Formula; Space group; Case; Functional; Bulk modulus [GPa]; observed
ordered Hf0.25Zr0.75Fe2; R3m; -; DFT (r2SCAN); 140; -
AlGe2Sb; I-42d; -; SevenNet-l3i5 (machine-learned potential); 60; -
Mg-Ag-Al compound Mg6AgAl2; P-62m; -; DFT (r2SCAN); 53; -
B2OS2; P-3m1; without spin polarization; r2SCAN+rVV10; 56; -
Sc8C3OSe4; R-3m; -; DFT (r2SCAN); 122; -
mitrofanovite Pt3Te4; R-3m; -; r2SCAN+rVV10; 65; -
ZnTeO4; Pnc2; -; DFT (r2SCAN); 163; -
Np-Pd compound NpPd7; Fm-3m; -; DFT-PBEsol; 186; -
SrLa2SnN4 (strontium lanthanum tin nitride); Cmcm; -; DFT (r2SCAN); 102; -
La4YIrSb2; Pnma; -; DFT (r2SCAN); 56; -
CsKAs (cesium potassium arsenide); R-3m; -; DFT (r2SCAN); 17; -
Mo-Ru-Co compound Mo2RuCo; P4/mmm; -; DFT (r2SCAN); 286; -
Co-Cu-Al compound CoCu2Al7; P4/mnc; -; DFT (r2SCAN); 124; -
MoPt2-type VPt2; -; -; DFT (r2SCAN); 269; -
MgTa2O6 (magnesium tantalum oxide); Pmn21; -; DFT (r2SCAN); 145; MgTa2O6 (P42/mnm): bulk modulus 205.8 GPa (powder, high-pressure synchrotron X-ray diffraction)
TaPd2P2 (tantalum palladium phosphide); P-3m1; -; DFT-PBEsol; 186; -
NiSe3O9; Cc; -; r2SCAN+U; 37; -
Ga5AlN2As4; P3m1; -; PET-MAD-S 1.6 (machine-learned potential); 85; -
C17H17NO; P21; -; r2SCAN+rVV10; 12; -
NiAsO3; P1; -; r2SCAN+U; 100; -
Ta4Nb5V; P4/mmm; -; DFT (r2SCAN); 175; -
ZnRu2O6 (zinc ruthenium oxide); P321; -; DFT (r2SCAN); 226; -
BaPb2(CO3)2F2; R-3m; -; r2SCAN+rVV10; 60; -
Heusler Ni2NbGa; Fm-3m; -; DFT (r2SCAN); 203; -
Ca2BiBr; C2/c; -; DFT (r2SCAN); 27; -
NaCdAsO4; I-4; -; DFT-PBEsol; 35; -
Cu-In compound Cu2In; Fd-3m; -; DFT (r2SCAN); 120; -
NiAs-type IrSb; -; -; DFT-PBEsol; 182; -
LiCaZn; C2/m; -; DFT (r2SCAN); 27; -
Ca-Zn compound CaZn2; Imma; -; revPBE; 40; -
Pb2PoS; P63/mmc; -; r2SCAN+rVV10; 49; -
ordered Ge0.75Si0.25O2; Cmmm; -; DFT (r2SCAN); 266; -